## CePt2 (C15 Cu2Mg type, Fd-3m, Z = 8)
Experimental results
unit cell volume: 460.6 Å³

## Na2Ti3O7 (P21/m, 24 atoms per cell, diffraction)
Experimental results
unit cell volume: 291.8 Å³

## PbSb2O6 (PbSb2O6 type, P-31m, 9 atoms per cell)
Experimental results
unit cell volume: 130.6 Å³

## Ba6Ru3Cl2O12 (P-3m1, 23 atoms per cell, diffraction)
Experimental results
unit cell volume: 436.8 Å³

## Sr2Mn3As2O2 (I4/mmm, 18 atoms per cell, 4 K, neutron powder diffraction)
Experimental results
unit cell volume: 319.8 Å³

## Li10N3Br (P-6m2, 14 atoms per cell, powder X-ray diffraction)
Experimental results
unit cell volume: 184.1 Å³

## ZrTl2PbSe4 (C2/c, 32 atoms per cell, 296 K, diffraction)
Experimental results
unit cell volume: 893.8 Å³

## DyAl2 (Cu2Mg type, Fd-3m, Z = 8)
Experimental results
unit cell volume: 481.9 Å³